Crystal, Space group, Functional, Result, observed
triclinic C2H6NI2, #2, r2SCAN+rVV10, shear modulus of elasticity 5.6 GPa; elastic modulus (E) 14.7 GPa; Poisson's ratio (μ) 0.32; ρ 3.16 g cm⁻³; incompressibility K 12.9 GPa; elastic anisotropy index Aᵁ 7.1, -
Sr2TiRuO6, P4/mmm, r2SCAN, shear modulus of elasticity 110 GPa; elastic modulus (E) 278 GPa, -
CoF2, Pbcn, r2SCAN+U, shear modulus of elasticity 36 GPa; elastic modulus (E) 97 GPa, "CoF2 (P42/mnm): shear modulus = 39.2 GPa (single crystal, Voigt-Reuss-Hill average of measured single-crystal constants)"
cubic YNi2, #227, r2SCAN, shear modulus of elasticity 50.6 GPa; elastic modulus (E) 134 GPa; Poisson's ratio (μ) 0.33; ρ 7.59 g cm⁻³; incompressibility K 129 GPa; elastic anisotropy index Aᵁ 0.26, -
hexagonal Cd(OH)Cl, #186, r2SCAN+rVV10, shear modulus of elasticity 18.6 GPa; elastic modulus (E) 49.8 GPa; Poisson's ratio (μ) 0.34; ρ 4.65 g cm⁻³; incompressibility K 46.9 GPa; elastic anisotropy index Aᵁ 0.55, -
triclinic C7H6BFO2, #2, r2SCAN+rVV10, shear modulus of elasticity 6.1 GPa; elastic modulus (E) 15.7 GPa; Poisson's ratio (μ) 0.29; ρ 1.59 g cm⁻³; incompressibility K 11.7 GPa; elastic anisotropy index Aᵁ 3.9, -
SrTaF7, P21/m, r2SCAN, shear modulus of elasticity 31.2 GPa; elastic modulus (E) 79.7 GPa; Poisson's ratio (μ) 0.27; ρ 5.66 g cm⁻³; incompressibility K 58.5 GPa; elastic anisotropy index Aᵁ 0.31, -
orthorhombic Ba3In2MoO9, #71, r2SCAN, shear modulus of elasticity 75.7 GPa; elastic modulus (E) 192 GPa; Poisson's ratio (μ) 0.27; ρ 6.76 g cm⁻³; incompressibility K 140 GPa; elastic anisotropy index Aᵁ 0.00, -
cubic Y12Ni6In, #204, r2SCAN, shear modulus of elasticity 29.5 GPa; elastic modulus (E) 76.1 GPa; Poisson's ratio (μ) 0.29; ρ 5.53 g cm⁻³; incompressibility K 59.8 GPa; elastic anisotropy index Aᵁ 0.05, -
orthorhombic LiLa3Ge3, #63, r2SCAN, shear modulus of elasticity 31 GPa; elastic modulus (E) 79 GPa, -
cubic HfTaCo2, #225, r2SCAN, shear modulus of elasticity 72 GPa; elastic modulus (E) 191 GPa, -
Pd6CuGa2, P42/mnm, r2SCAN, shear modulus of elasticity 43.5 GPa; elastic modulus (E) 121 GPa; Poisson's ratio (μ) 0.39; ρ 10.9 g cm⁻³; incompressibility K 176 GPa; elastic anisotropy index Aᵁ 2.2, -
1T-Li2NiO2, -, r2SCAN+U, shear modulus of elasticity 83.5 GPa; elastic modulus (E) 206 GPa; Poisson's ratio (μ) 0.23; ρ 4.18 g cm⁻³; incompressibility K 127 GPa; elastic anisotropy index Aᵁ 0.24, -
tetragonal MgAl2SiN4, #121, r2SCAN, shear modulus of elasticity 120 GPa; elastic modulus (E) 301 GPa; Poisson's ratio (μ) 0.25; ρ 3.21 g cm⁻³; incompressibility K 202 GPa; elastic anisotropy index Aᵁ 1.5, -
bowieite (Rh2S3), -, r2SCAN, shear modulus of elasticity 87.2 GPa; elastic modulus (E) 222 GPa; Poisson's ratio (μ) 0.27; ρ 6.37 g cm⁻³; incompressibility K 160 GPa; elastic anisotropy index Aᵁ 0.27, density = 6.4 g/cm³ (orthorhombic)
monoclinic Sr2Mg3Si4, #12, r2SCAN, shear modulus of elasticity 39.8 GPa; elastic modulus (E) 96.4 GPa; Poisson's ratio (μ) 0.21; ρ 2.93 g cm⁻³; incompressibility K 55.6 GPa; elastic anisotropy index Aᵁ 0.06, -